Simulation summary

[DFT-PBEsol] Ni7Ge (space group #225): current-weighted MFP at 300 K = 23 nm, spin polarisation of the current towards the majority spin = 63 %
[DFT-r2SCAN] YScIr2Ge4 (space group #71): Drude plasma frequency = 3.28 eV, Fermi-surface rms average of v_F = 5.01 ×10⁵ m/s, ρλ = 24.9 ×10⁻¹⁶ Ω m², lowest plasma frequency ω_p = 2.39 eV, max. plasma freq. = 4.54 eV, figure of merit ρλ along the optimal transport axis = 13.5 ×10⁻¹⁶ Ω m²
[SevenNet-l3i5 (machine-learned potential)] FeAuAs4 (space group #10) (remark: doubtful: it relaxed to a cell whose proportions differ from the given one's by over 8%): heat of formation = -0.1 eV per atom
[DFT-r2SCAN] Ti5Au (space group #65): mean Bader atomic volume of gold = 28.8 Å3
[r2SCAN+rVV10] SrMnSb2 (space group P4/nmm): free-carrier plasma energy without interband screening = 4.05 eV, lowest unscreened intraband plasma energy over electric-field directions = 0.21 eV, energy of the lowest-lying plasmon = 13.73 eV, solar absorptance of an opaque sample = 53 %, visible light transmittance of a 10 nm film = 48 %, width of the hyperbolic region = 1.06 eV
[derived from AMSET without the carriers' screening of phonons (r2SCAN's bands fitted to HSE06's, with spin-orbit coupling), and from the phonons' Boltzmann equation (r2SCAN)] AgZn2InS4 (space group #31), temperature: 300: peak p-type ZT at 900 K with the lattice thermal conductivity scaled from 300 K = 0.562
[DFT-r2SCAN] CuMgBeAlS4 (space group #7): computed minimum direct band gap = 2.88 eV
[DFT-r2SCAN] TiAuZnAl (space group #47): heat of formation = -0.4 eV per atom
[r2SCAN+rVV10] Rb3BiPu3Se8 (space group C2/m): magnetization = 0.33 T, spin polarisation at the Fermi level = 100 %
[r2SCAN+rVV10] TaOI3 (space group #11): average volume per atom = 34 Å^3/atom
[r2SCAN+U] CrP4O11 (space group #14): energy above the convex hull = 67 meV atom⁻¹, ρ = 2.77 g/cm^3
[DFT-r2SCAN] Ag2GeS3 (space group #9): average volume per atom = 22 Å^3/atom [observed: Ag2GeS3 (Cmc21): volume = 22.06 Å³/atom (diffraction)]
[DFT-HSE06] LaNb3O9 (space group C2/m), (110) surface, ending in 2 O (out of NbO2) over O, Nb (out of NbO2), LaO, NbO2, O, NbO2, LaO, NbO2, O, NbO2 and O, from the bulk band edges: E_vac − E_CBM = 4.5 eV
[r2SCAN+rVV10 with HSE06 band edges] monolayer PdSe2 on Nb(100) (remark: the sheet didn't stay whole; this method failed a lab check: a barrier's change between two contacts, against spectra): n-type barrier height = 1.259 eV, p-type barrier height = 0.986 eV
[DFT-r2SCAN] GaSiF5 (space group #71): heat of formation = -2.8 eV per atom
[r2SCAN+rVV10] La8PdAs3Te4 (space group R-3m): resistivity–mean free path product along the worst axis = 51.3 ×10⁻¹⁶ Ω m², current spin polarization = -5 %